Reported measurements

CeN (Fm-3m, Z = 4, diffraction) by measurement -> unit cell volume 125.8 Å³
C3H7O2N (P-1, 26 atoms per cell, diffraction) by measurement -> unit cell volume 257.7 Å³
Hf5Sn3 (D8_8, P63/mcm, Z = 2) by measurement -> unit cell volume 345.6 Å³
ThB6 (CaB6 type, Pm-3m, 7 atoms per cell, 1283 K, high-temperature X-ray diffraction) by measurement -> unit cell volume 70.91 Å³
UPd2Ge2 (ThCr2Si2 type, I4/mmm, Z = 2) by measurement -> unit cell volume 180.5 Å³
AgGaS2 (chalcopyrite, I-42d, Z = 4, 298 K) by measurement -> unit cell volume 340.2 Å³
AgAsO3 (Pca21, 120 atoms per cell, diffraction) by measurement -> unit cell volume 1628 Å³
Li3P (Na3As type, P63/mmc, Z = 2) by measurement -> unit cell volume 119.1 Å³
LaNi2Si (SrCu2Ga type, rhombohedral, R-3m, hexagonal axes, Z = 3, single crystal, 300 K, hexagonal setting, single-crystal XRD) by measurement -> unit cell volume 211.5 Å³
Mg2Ge (Fm-3m, 12 atoms per cell, 300 K) by measurement -> unit cell volume 259.7 Å³
HoPdBi (half-Heusler (MgAgAs-type), F-43m, 12 atoms per cell, powder X-ray diffraction) by measurement -> unit cell volume 289.2 Å³
YIr (Pm-3m, Z = 1, diffraction) by measurement -> unit cell volume 39.3 Å³